HSEsol run on Cs2 F4 Mn1 (space group I4/mmm, tetragonal) finished: volume = 19.1 Å^3/atom
r2SCAN meta-GGA run on ordered Sr0.5Ca0.5 (space group Pmmn, orthorhombic) finished: cohesive energy (E_coh) = 1.92 eV per atom, density ρ = 2.14 g/cc
PBEsol+D3(BJ) run on Al1 K1 O4 Si1 (space group I-4, tetragonal) finished: volume = 15.1 Å^3/atom; vs experimental value: Al1 K1 O4 Si1 (P63): volume 14.35 Å³/atom (diffraction)
HSE06 hybrid DFT run on RbLi2As (space group Pmmn) finished: theoretical direct band gap = 1.31 eV, theoretical E_gap with SO coupling = 1.30 eV
r2SCAN meta-GGA run on LaHoPdSe3 (space group P21/m) finished: average electron effective mass = 0.43 m₀
DFT (PBEsol) run on Hg1 Se2 Zr1 (space group R3m, rhombohedral) finished: lowest optical phonon frequency at Γ (imaginary shown as negative) = 17.63 cm^-1
DFT (PBEsol) run on Bi6 O8 S1 (space group R-3, rhombohedral), at 10 GPa finished: volume change = -12.87 %
r2SCAN meta-GGA run on Ag2 Ca3 Zn9 (space group Immm, orthorhombic) finished: interband imaginary permittivity ε″ at 0.5 eV = 96, interband imaginary permittivity ε″ at 0.75 eV = 58, interband imaginary permittivity ε″ at 1 eV = 44, interband imaginary permittivity ε″ at 1.25 eV = 39, interband imaginary permittivity ε″ at 1.5 eV = 29, interband imaginary permittivity ε″ at 2 eV = 14
r2SCAN meta-GGA run on Cu1 La2 Ru1 (space group Amm2, orthorhombic) finished: plasma frequency ω_p = 3.83 eV, root mean square (RMS) electron velocity on the Fermi surface = 4.49 ×10⁵ m/s, interconnect figure of merit ρλ = 15.5 ×10⁻¹⁶ Ω m², minimum plasma energy ħω_p = 3.36 eV, largest principal plasma frequency = 4.19 eV, ρλ product along the best axis = 13.1 ×10⁻¹⁶ Ω m²
revPBE run on C2 La1 Ni1 (space group Amm2, orthorhombic) finished: volume = 14.2 Å^3/atom
r2SCAN meta-GGA run on Ni3 Pd2 Ti4 (space group C2/m, monoclinic) finished: Bader partial charge averaged over Ti sites = 1.27 e, Bader partial charge averaged over Ni sites = -0.85 e, Bader partial charge averaged over Pd sites = -1.26 e
r2SCAN meta-GGA run on Ta3Cu2Al4 (space group C2/m) finished: N(E) within ~0.2 eV of E_F = 0.528 states/eV per atom